Calculated properties

| Formula | Space group | Case | experiment | Method | Result |
|---|---|---|---|---|---|
| Fr2TlFeO4 | #82 | - | - | r2SCAN+U | field gradient Vzz (Tl) 11.6 ×10²¹ V/m²; field gradient's asymmetry (Tl) 0.00; field gradient Vzz (Fe) 2.18 ×10²¹ V/m²; field gradient's asymmetry (Fe) 0.00; field gradient Vzz (O) 9.72 ×10²¹ V/m²; field gradient's asymmetry (O) 0.12 |
| CaFeOTe | #11 | fixed CaFeOSe cell | - | PBE0 | theoretical band gap 3.06 eV |
| BaPd3Zn2 | P6/mmm | - | - | r2SCAN | formation energy -0.66 eV per atom |
| AgNiSe2 | R-3m | - | - | r2SCAN + spin-orbit coupling | magnetic anisotropy constant 0.31 MJ/m³ |
| BaTl2Se2O8 | #166 | - | - | HSE06+BSE | binding energy of the lowest direct exciton 1.350 eV; refractive index at 589 nm with excitons 2.006 |
| Hf6TiIn | #123 | - | - | r2SCAN | mean Bader basin volume (Hf) 21.6 Å³; mean Bader basin volume (Ti) 14.8 Å³; mean Bader basin volume (In) 26.9 Å³ |
| Sc2Mg3Zr2 | #65 | - | - | r2SCAN | electrons per atom (filled shells, Sc 3d) 2.0; band centre from the Fermi level (filled shells, Sc 3d) -0.94 eV; electrons per atom (filled shells, Zr 4d) 3.1; band centre from the Fermi level (filled shells, Zr 4d) -1.05 eV |
| chalcopyrite cadmium germanium arsenide | - | - | band gap = 0.57 eV | HSE06 | theoretical band gap 0.44 eV |
| Ba3ScTi2O9 | #164 | - | - | r2SCAN | resistivity times mean free path along worst axis 80.1 ×10⁻¹⁶ Ω m²; spin polarisation of current -100 % |
| SnRuSe | #14 | 119Sn Mössbauer spectroscopy | - | r2SCAN | isomer shift against CaSnO3 or SnO2 (Sn) 2.23 mm/s; quadrupole splitting (Sn) -2.38 mm/s; field gradient Vzz (Sn) 28.1 ×10²¹ V/m²; field gradient's asymmetry (Sn) 0.36 |
| EuZnAsH | #156 | - | - | r2SCAN | formation energy -0.86 eV per atom |
| Rb3Cu8Se6 | #12 | - | - | r2SCAN | mean Bader basin volume (Rb) 27.2 Å³; mean Bader basin volume (Cu) 13.4 Å³; mean Bader basin volume (Se) 28.7 Å³ |
| D022 TaPd3 | - | Re substituting for Pd (site 2 of 2), x_Re = 3.7% | - | PBEsol | density of states within about 0.4 eV of the Fermi level 0.507 states/eV per atom |
| Sr2Zr3N5 | #11 | - | - | PBEsol | bulk modulus 158 GPa |
| ZrNi2In5 | #139 | - | - | r2SCAN | permittivity at 633 nm (ε1) 3.2; permittivity at 633 nm (ε2) 25 |
| ilmenite-type lithium niobate | - | F substituting for O | - | r2SCAN with HSE06 band edges | zero phonon line (hole capture at charge 0) 4.07 eV; relaxation energy (hole capture at charge 0) 1.26 eV; mean phonon energy (hole capture at charge 0) 64 meV; lower bound on the Huang Rhys factor (hole capture at charge 0) 19.6; emission peak if radiative (hole capture at charge 0) 2.81 eV |